Simulation summary

MACE-MPA-0 (machine-learned potential) run on Fe1 Mn1 Ni5 Pt1 in P4/mmm finished: atomic volume = 12.0 Å³/atom
optB88-vdW run on YSc4N5 in Immm, neutral N vacancy (site 1 of 3), 30-atom cell finished: calculated widest gap in the density of states around EF = 0.600 eV, calculated HOMO-LUMO gap = 0.000 eV
r²SCAN run on Cd1 Fe8 Zr3 in R3m finished: current spin polarization = 40 %, minimum plasma frequency over all directions = 2.11 eV, highest Drude plasma frequency along any direction = 2.71 eV, resistivity–mean free path product = 19.9 10⁻¹⁶ Ω m², minimum ρλ over the transport axes = 18.0 10⁻¹⁶ Ω m², ρλ along the worst axis = 25.3 10⁻¹⁶ Ω m²
r2SCAN+D4 run on ordered NbBr3.5Cl0.5 in Cc finished: total magnetic moment per atom = 0.00 μB/atom
r²SCAN run on Ag1 Au1 Lu2 O4 in P2/m finished: total magnetic moment per atom = 0.00 μB/atom
HSE06@PBE run on ordered Mg0.5Zn0.5O in P3m1, -0.75% isotropic strain within the (0001) plane finished: calculated direct band gap = 3.600 eV [experimental value: Mg0.5Zn0.5O (alloy, P63mc): band gap = 4.5 eV (film)]
PBEsol run on ordered Ba1.5Sr0.5NBr in Pm (remark: doubtful) finished: one-third of the trace of the high-frequency dielectric tensor = 5.534, direction-averaged n(0) = 2.352
PBE run on rock-salt MgSe in Fm-3m, +1.5% uniaxial strain along [110] (remark: doubtful) finished: CBM effective mass = 0.29 m_0